Simulation summary

Within PBEsol, hexagonal Cu2SbSn (space group P-6m2, hexagonal) is found to have a mean atomic volume of 18.6 Å3/atom.
Within r2SCAN, cubic AlCo2Si (space group Fm-3m, cubic) is found to have a volumetric mass density of 6.65 g/cm^3, an energy relative to competing phases of -3 meV/atom, an E_coh of 4.95 eV atom⁻¹ and a DOS(EF) of 0.25 per eV per atom.
tetragonal S2Si (space group I-42d, tetragonal) ((001) plane strained biaxially by -1.5%) was studied in PBEsol, where its bulk modulus K equals 28 GPa.
Within PBEsol, rock-salt BaSe (space group Fm-3m, cubic) (pressure: 4 GPa) is found to have a lattice parameter a of 6.387 Å, a volumetric mass density of 5.515 g/cm^3, a mean nearest-neighbour distance of 3.193 Å, a shortest bond length from Se to its first coordination sphere of 3.193 Å, a maximum first-shell bond length around selenium of 3.193 Å and a volumetric strain of -7.934 %. Experimentally, BaSe (B1, Fm-3m) at ambient pressure has a density of 5.02 g/cm³. Experimentally, BaSe (Fm-3m) at ambient pressure has a = 6.59 Å (powder, X-ray diffraction).
Within PBEsol, cubic AlNb2Tc (space group Fm-3m, cubic) is found to have a mean atomic volume of 16.0 Å3/atom.
Within r2SCAN, rhombohedral CoO2Rh (space group R-3m, rhombohedral) is found to have a volumetric mass density of 8.12 g/cm^3, an energy relative to competing phases of 5 meV/atom, an E_coh of 5.00 eV atom⁻¹ and a DOS(EF) of 0.54 per eV per atom.
Within PBEsol, ZrF2 (space group I4/mmm) is found to have a (ρλ)_ab of 25.22 10⁻¹⁶ Ω m² and a ρλ figure of merit for c-axis transport of 6.249 10⁻¹⁶ Ω m².
Within PBE, scheelite IO4Rb is found to have a magnetization M of 0.00 μB per atom.
Within r2SCAN, Ag3Sn (space group Pm-3m) is found to have a mean atomic volume of 18.9 Å3/atom. In experiments on Ag3Sn (Pmmn), the volume is 18.49 Å³/atom (diffraction).
CsSn2I5 (space group I4/mcm) was studied in r2SCAN+rVV10, where its conduction-band effective mass equals 0.31 mₑ.
hexagonal AlBaSi (space group P-6m2, hexagonal) was studied in PBEsol, where its (ρλ)_ab equals 16.21 10⁻¹⁶ Ω m² and its ρλ figure of merit for c-axis transport equals 40.46 10⁻¹⁶ Ω m².
MgZnO2 (space group Pmc21) (-0.8% uniaxial strain along [100]) was studied in rigid-ion Morse (force field), where its lowest q = 0 optical phonon frequency ν_opt (minus sign if imaginary) equals 94.01 cm^-1.
triclinic Cl5H9Si4 (space group P1, triclinic) was studied in r2SCAN+D4, where its calculated band gap equals 3.30 eV.
Within PBEsol, monoclinic ordered Si0.25Ge0.75O2 (space group C2, monoclinic) (uniaxial strain ε = +3% along [100]) is found to have a maximum first-shell bond length around oxygen of 1.758 Å and an average strain perpendicular to the loading direction of -0.483 %.
orthorhombic Ca2PdPt2 (space group Immm, orthorhombic) was studied in r2SCAN, where its mean atomic volume equals 20.9 Å3/atom.
Within MACE-MPA-0+D3(BJ) (machine-learned potential), a 2D slab of trigonal Hf2Se6Zr (space group P-31m, trigonal) (layer count 1) is found to have a cleavage energy Ecl of 0.43 J m-2.
Within PBE, BaMgF4 (space group Cmc21) is found to have a mean atomic volume of 15.2 Å3/atom. In experiments on it, the volume is 14.50 Å³/atom (200 K, diffraction).
Within BLYP, PbF2 (space group Fm-3m) is found to have a static dielectric constant ε0 of 32.7. Experiment gives PbF2 (Fm-3m) a static permittivity of 29.3 (cubic).
triclinic Cd(OH)Cl·2H2O (space group P1, triclinic) was studied in r2SCAN+rVV10, where its volumetric mass density equals 3.19 g/cm^3, its energy relative to competing phases equals 30 meV/atom and its E_coh equals 3.43 eV atom⁻¹.
Within r2SCAN, tetragonal F5Rb2Sb (space group I4mm, tetragonal) is found to have a magnetization M of 0.00 μB per atom.
orthorhombic AlTiZn (space group Cmmm, orthorhombic) was studied in isotropic Eliashberg theory in PBEsol, where its isotropic Eliashberg Tc equals 0.0 K.
tetragonal ordered AlAs0.5P0.5 (space group P-4m2, tetragonal) was studied in PBEsol, where its mean atomic volume equals 21.7 Å3/atom.
zinc-blende ZnSe (space group F-43m) (-0.8% uniaxial strain along [001]) was studied in PBEsol, where its mean atomic volume equals 22.3 Å3/atom. In the lab, unstrained ZnSe (F-43m) shows a volume of 22.55 Å³/atom (diffraction).
Within a hybrid's calculation of manganese's light (HSE06 ΔSCF on r2SCAN+U's structure, scaled to measurement), orthorhombic BiCd2O6P (space group P212121, orthorhombic) is found to have a Mn²⁺ emission energy of 1.68 eV.